Simulation summary

optB86b-vdW gives 2H-LiNbSe2 a net magnetization of 0.00 μB per atom. PBEsol gives MgHfTiO5 (space group C2/m) an enthalpy of formation of -3.16 eV atom⁻¹. r²SCAN gives Th2As2O (space group P21/c) a net magnetization of 0.00 μB per atom. Experimentally, Ti (P63/mmc) at ambient pressure has a volume of 17.64 Å³/atom (diffraction). LDA gives Ti (space group Fm-3m) (at 4 GPa) an atomic volume of 15.6 Å^3/atom. HSE06 gives KCrF3 (space group I4/mcm) a theoretical smallest direct band-gap energy E_g,dir of 3.49 eV. r²SCAN+U predicts that Ba3Co3O8 (space group Amm2) has a theoretical smallest direct band-gap energy E_g,dir of 1.34 eV. r²SCAN gives NbTi5C2N2 (space group C2) a ⟨d_NN⟩ (Nb site, 4-fold coordination) of 2.162 angstrom. r²SCAN predicts that Li4Al2Si (space group R-3m) has a crystal density of 1.70 g/cc, an E_compound − E_competing phases of 196 meV/atom, an energy of cohesion of 2.64 eV atom⁻¹ and a N(E_F) of 0.25 per eV per atom. optB88-vdW gives YPS4 (space group I-4) an effective mass of electrons of 1.55 mₑ. at 0 K, LDA gives LaTiNbO6 (space group Pna21) a maximum r_ij^S of 5.53 pm/V, a largest n³r at constant strain of 95.4 pm/V and a maximum clamped n³r/ε (ε along the applied field) of 0.79 pm/V. r²SCAN predicts that Co9Ga8Ge2 (space group R-3m) (no spin) has a K_0 of 189 GPa. HSE06 gives BaAu2SiS4 (space group I222) a theoretical smallest direct band-gap energy E_g,dir of 2.11 eV. PBE gives Na2TaNbO6 (space group P4/mmm) (remark: doubtful) an orientationally averaged effective hole mass (harmonic average) of 1.649 mₑ. PET-OMat-S (machine-learned potential) gives Mo (+1.6% biaxial strain in the (001) plane, other dimensions held) a total energy per atom referenced to zero strain of 14.11 meV/atom and a direction-averaged in-plane stress σ_ip (positive for tension) of 8.611 GPa. r²SCAN gives Rb2Ag7 (space group P-3m1) a G of 8 GPa and a tensile modulus of 23 GPa. the Bethe-Salpeter equation (on r²SCAN's bands) gives fluoroperovskite CsCaF3 a BSE-calculated electron–hole binding energy of the lowest-lying spin-singlet exciton of 1.365 eV, a splitting between the lowest singlet and the lowest bright exciton of 0.000 meV, a total oscillator strength of the first bright excitonic transition of 22.59 per nm³, an oscillator strength of the first bright exciton along its strongest polarization direction of 22.6 per nm³ and a ΔE_ST of 302.1 meV. PBEsol gives double perovskite Ba2LaIrO6 (space group R-3) a net magnetization of 0.20 μB per atom. r²SCAN predicts that TiAu2Cd (space group Fm-3m) has a crystal density of 13.04 g/cc, an E_compound − E_competing phases of 53 meV/atom, an energy of cohesion of 3.47 eV atom⁻¹ and a N(E_F) of 0.55 per eV per atom. r²SCAN+rVV10 gives CaTaVO6 (space group Cm) an atomic volume of 12.8 Å^3/atom. r²SCAN+rVV10 predicts that Na3CuI4 (space group I-43m) (no spin) has an atomic volume of 30.1 Å^3/atom. mBJ gives CdZn2Se2Te (space group P3m1) an orientationally averaged effective hole mass (harmonic average) of 0.357 mₑ. HSE06 predicts that SnMoO4 (space group I41/a) has a theoretical smallest direct band-gap energy E_g,dir of 2.65 eV. r²SCAN+rVV10 predicts that Pb2SI2 (space group P-4m2) has a crystal density of 6.71 g/cc, an E_compound − E_competing phases of 102 meV/atom and an energy of cohesion of 3.05 eV atom⁻¹. r²SCAN gives LaPdBi (space group F-43m) an optical dielectric constant calculated with r2SCAN of 19.12. In experiments on BP (F-43m), the smallest direct gap is 4.25 eV (film, photo- and electroreflectance). LDA (VWN) predicts that BP (space group P-6m2) has a theoretical lowest direct bandgap of 0.717 eV. r²SCAN+U+rVV10 predicts that Bi2MnAlO6 (space group Pc) has a crystal density of 8.43 g/cc and an E_compound − E_competing phases of 35 meV/atom. HSEsol gives KNbS3 (space group Cmcm) a theoretical smallest direct band-gap energy E_g,dir of 1.15 eV, a crystal density of 2.85 g/cc and an E_compound − E_competing phases of 88 meV/atom. r²SCAN gives YPtCd2 (space group Fm-3m) a crystal density of 10.55 g/cc, an E_compound − E_competing phases of 221 meV/atom, an energy of cohesion of 3.49 eV atom⁻¹ and a N(E_F) of 0.40 per eV per atom. PBE predicts that Ca2TiSnO6 (space group Pmm2) (at 4 GPa) (remark: doubtful) has an orientationally averaged effective hole mass (harmonic average) of 1.536 mₑ. a learned potential, quasi-harmonic to first order, on a structure that the potential relaxed and DFT didn't predicts that Ti6AuZn (space group Fm-3m) has a direction-averaged linear CTE at room temperature (MLIP) of 9.3 10⁻⁶/K, an average linear CTE (300–1000 K, MLIP) of 9.8 10⁻⁶/K, a Grüneisen parameter γ at room temperature (MLIP) of 1.46, a thermal pressure coefficient αK_T at room temperature (MLIP) of 3.42 MPa/K, an α_a(300 K) from a machine-learned interatomic potential of 9.3 10⁻⁶/K and a linear thermal expansion coefficient along the b axis at room temperature from a machine-learned potential of 9.3 10⁻⁶/K. r²SCAN+rVV10 gives BaGa2Se4 (space group Cccm) a G of 18 GPa and a tensile modulus of 46 GPa. r²SCAN+rVV10 predicts that CsLi3F4 (space group P4/nmm) has a crystal density of 3.97 g/cc, an E_compound − E_competing phases of 52 meV/atom and an energy of cohesion of 4.23 eV atom⁻¹.